Compound & Symmetry & Case & Functional & Remark & ε(0) & measured \\
\hline
layered perovskite NiRb$_{2}$F$_{4}$ & - & - & r²SCAN+U and HSE06 & - & 6 & - \\
Ruddlesden-Popper ZrBa$_{2}$O$_{4}$ & - & under 3 GPa & GGA-PBEsol & - & 39 & - \\
Sr$_{5}$BaO$_{6}$ & C2/m & - & r²SCAN & - & 21 & - \\
LuLiSiCO$_{6}$ & R3 & - & r²SCAN+D3(BJ)-ATM & - & 10 & - \\
ZnYSbO & P4/nmm & - & r²SCAN & - & 27 & - \\
PdK$_{2}$S$_{2}$ & Immm & - & r²SCAN & - & 9 & - \\
AgBr & P4$_{2}$/mnm & - & GGA-PBEsol & doubtful & 7 & AgBr (Fm-3m): static permittivity = 12.17 (298 K) \\
C8H8Br2CoN2S2 & C2/c & - & r²SCAN+rVV10 and HSE06 & - & 5 & - \\
NaHClBr & Cm & biaxial ε$_{∥}$ = +0.75%, (100) plane & r²SCAN+D3(BJ) & - & 7 & - \\
Sn3(PO4)2 & P21/c & - & r²SCAN & - & 8 & - \\
MgRbH$_{2}$F & P4/mmm & uniaxial strain ∥ [110]: +0.75% & SOGGA11 & - & 17 & - \\
Ti$_{3}$Cu$_{3}$Li$_{5}$GeO$_{12}$ & P$\bar{1}$ & - & r²SCAN+U & - & 19 & - \\
chalcopyrite AlCuSe$_{2}$ & - & - & B3LYP & - & 9 & static permittivity = 8.28 (in the basal plane, polarised infrared reflectivity) \\
TaAgO$_{3}$ & C2/m & biaxial ε$_{∥}$ = +1.6%, (010) plane & GGA-PBEsol & - & 14 & unstrained TaAgO3 (R3c): static permittivity = 150 (powder, dielectric measurement at 1 MHz) \\
GaAlCu$_{2}$S$_{4}$ & I$\bar{4}$ & - & GGA-PBEsol & doubtful & 10 & - \\
M'-YTaO4 & P2/c & +2% biaxial strain in the (100) plane, other dimensions held & r²SCAN & - & 18 & - \\
RbNaMg2As2 & P4mm & - & SG4 & doubtful & 14 & - \\
PdCaO$_{3}$ & Cmcm & - & r²SCAN & doubtful & 15 & - \\
SrAg2Te2 & P-3m1 & - & GGA-PBEsol & doubtful & 15 & - \\
Ti$_{2}$La$_{2}$SiO$_{9}$ & C2/m & - & r²SCAN & - & 32 & static permittivity = 28 (powder, microwave dielectric measurement at 5 GHz) \\
pyrochlore Sn$_{2}$Tb$_{2}$O$_{7}$ & - & - & r²SCANh & - & 18 & - \\
Mg$_{5}$S$_{4}$Te & I$\bar{4}$m2 & - & GGA-PBEsol & - & 7 & - \\
Ag$_{2}$Rb$_{3}$KSb$_{2}$ & Pm & - & GGA-PBEsol & doubtful & 12 & - \\
TiZr$_{3}$Sr$_{4}$O$_{12}$ & P$\bar{1}$ & - & r²SCAN & - & 136 & - \\
Na2H4Te2O7 & P-1 & - & r²SCAN & - & 10 & - \\
Cr$_{2}$CoSe$_{3}$S & Cm & - & r²SCAN and HSE06 & - & 16 & - \\
RbCsHOCl & P1 & - & r²SCAN+D3(BJ) & - & 7 & - \\
Bi$_{2}$Si$_{2}$O$_{7}$ & C2/m & - & r²SCAN & - & 18 & - \\
Sr(N3)F & P-6m2 & - & PBE0 & - & 12 & - \\
BaH$_{2}$TeO$_{2}$F$_{4}$ & Pmn2$_{1}$ & - & r²SCAN & - & 10 & - \\
GaZn$_{2}$PN$_{4}$ & I$\bar{4}$ & - & r²SCAN & - & 10 & - \\
Cu$_{2}$SrO$_{2}$ & I4$_{1}$/amd & ε = +1.6% along [110], all other strain components zero & GGA-PBEsol & - & 16 & - \\